First-principles data

According to r²SCAN+U, F6FeLiNa2 (space group P21/c, monoclinic) has a volume of 11 A^3/atom.
According to DFT (LDA), Pd3Ga (space group Pm-3m) has a volume of 14 A^3/atom.
According to PBEsol+D3(BJ), hexagonal SZn (+2% (0001) biaxial strain) has a volume of 19 A^3/atom. As measured, unstrained SZn (P63mc) has a volume of 19.81 Å³/atom (diffraction).
At the DFT-PBEsol level, CsCl-type InRh shows a volume of 16 A^3/atom. As measured, it has a volume of 16.32 Å³/atom (diffraction).
According to DFT-r2SCAN, MgPbPd3Se2 (space group R-3m, rhombohedral) has a volume of 20 A^3/atom.
At the DFT-r2SCAN level, Li5O8Rh3 (space group R-3m, rhombohedral) shows a volume of 9 A^3/atom.
According to DFT-PBEsol, hexagonal close-packed Lu (under 1.5 GPa) has a volume of 27 A^3/atom. In the lab, Lu (P63/mmc) at ambient pressure shows a volume of 29.69 Å³/atom (diffraction).
At the r²SCAN+rVV10 level, CsP3Si3 (space group P2/m, monoclinic) shows a volume of 26 A^3/atom.